DFT results

half-Heusler PtYSb, at the r2SCAN geometry / r2SCANh / calculated least direct gap 0.87 eV [expt.: band gap = 0.16 eV (high-temperature resistivity)]
orthorhombic Ni6S5 [Cmc21, No. 36] / HSE06 / calculated least direct gap 0.60 eV
triclinic GdNaP2S6 [P-1, No. 2] / HSE06 / calculated least direct gap 3.51 eV
triclinic Mo2Hg2O7 [P-1, No. 2] / HSE06 / calculated least direct gap 3.03 eV
Pb2Nb2O3(SeO3)4 [C2/c] / r²SCAN / calculated least direct gap 3.08 eV
monoclinic Pb2NbO8Se2Cl [P21, No. 4] / r2SCAN+rVV10 / calculated least direct gap 2.84 eV
K2LiGaBi2 [Ibam] / HSE06 / calculated least direct gap 0.64 eV / calculated band gap with spin-orbit coupling 0.00 eV
rhombohedral CaBaNa2Cl6 [R3, No. 146] / HSE06 / calculated least direct gap 6.73 eV / calculated band gap with spin-orbit coupling 6.71 eV
alpha-GaGeTe / HSE06 / calculated least direct gap 1.09 eV / calculated band gap with spin-orbit coupling 0.99 eV / density 5.07 g/cm³ / energy above competing phases -1 meV/atom [expt.: density = 5.3 g/cm³ (rhombohedral, directly measured, below X-ray density)]
tetragonal AlZn2NaTe4 [I-42m, No. 121] / HSE06 / calculated least direct gap 2.19 eV / calculated band gap with spin-orbit coupling 1.93 eV / calculated least direct gap with spin-orbit coupling 1.93 eV
orthorhombic Ba5As2O2 [Fmmm, No. 69] / HSE06 / calculated least direct gap 1.36 eV / calculated band gap with spin-orbit coupling 1.31 eV
orthorhombic AlGa2InO6 [Pna21, No. 33] / HSE06 / calculated least direct gap 4.22 eV / calculated band gap with spin-orbit coupling 4.22 eV / density 5.77 g/cm³ / energy above competing phases 34 meV/atom
monoclinic V2O5 [P21/c, No. 14] / HSE06 / calculated least direct gap 3.23 eV / calculated band gap with spin-orbit coupling 3.11 eV [expt.: V2O5 (Pmmn): smallest direct gap = 2.3 eV (powder, diffuse reflectance), band gap = 2.17 eV (n-type, bulk oxide)]
monoclinic Sn5O8 [P21/c, No. 14] / HSE06 / calculated least direct gap 1.70 eV
monoclinic IrAcBa2O6 [C2/m, No. 12] / HSE06 / calculated least direct gap 1.38 eV
monoclinic AgLaBaTe3 [P21/m, No. 11] / HSE06 / calculated least direct gap 1.38 eV / calculated band gap with spin-orbit coupling 1.18 eV / calculated least direct gap with spin-orbit coupling 1.21 eV
K2U2HfSe6 [C2/m] / HSE06 / calculated least direct gap 0.70 eV
triclinic TiNa4O4 [P-1, No. 2] / HSE06 / calculated least direct gap 5.01 eV / calculated band gap with spin-orbit coupling 4.95 eV
hexagonal YGdH2Br4 [P-6m2, No. 187] / HSE06 / calculated least direct gap 4.60 eV
tetragonal CdTe [P4/nmm, No. 129] / HSE06 / calculated least direct gap 1.19 eV [expt.: CdTe (F-43m): band gap = 1.5 eV (single crystal, 300 K, photoacoustic absorption edge)]
KSeO2F [P21/m] / GW (G0W0@r2SCAN) / calculated least direct gap 6.91 eV / quasiparticle weight at valence top 0.79 / quasiparticle weight at conduction bottom 0.83 / calculated band gap with spin-orbit coupling 6.89 eV / calculated least direct gap with spin-orbit coupling 6.91 eV
AgGeF5 [C2/c] / HSE06 / calculated least direct gap 4.14 eV / calculated band gap with spin-orbit coupling 4.03 eV
Zn2AsP [P212121] / HSE06 / calculated least direct gap 1.59 eV
Cs3RbH4 [I4/mmm] / HSE06 / calculated least direct gap 3.15 eV / calculated band gap with spin-orbit coupling 3.14 eV
monoclinic Ti2InO5 [C2/m, No. 12] / r²SCAN / calculated least direct gap 2.13 eV
tetragonal MgKAs [P4/nmm, No. 129] / GW (G0W0@r2SCAN) / calculated least direct gap 2.55 eV / quasiparticle weight at valence top 0.76 / quasiparticle weight at conduction bottom 0.79 / calculated band gap with spin-orbit coupling 2.43 eV / calculated least direct gap with spin-orbit coupling 2.47 eV
chalcopyrite MgSiAs2 [I-42d, No. 122] / HSE06 / calculated least direct gap 1.78 eV / calculated band gap with spin-orbit coupling 1.73 eV [expt.: band gap = 1.83 eV]
Ga7Se10 [C2] / HSE06 / calculated least direct gap 2.42 eV / calculated band gap with spin-orbit coupling 2.35 eV
monoclinic Al2K2Sb3 [P21/c, No. 14] / HSE06 / calculated least direct gap 1.71 eV / calculated band gap with spin-orbit coupling 1.33 eV / calculated least direct gap with spin-orbit coupling 1.57 eV
monoclinic Ac2CeK3O6 [C2/m, No. 12] / HSE06 / calculated least direct gap 2.57 eV
trigonal RuCaCs2H6 [P-3m1, No. 164] / HSE06 / calculated least direct gap 2.54 eV / calculated band gap with spin-orbit coupling 2.38 eV
orthorhombic Pd3MnO6 [Cmmm, No. 65] / HSE06 / calculated least direct gap 1.03 eV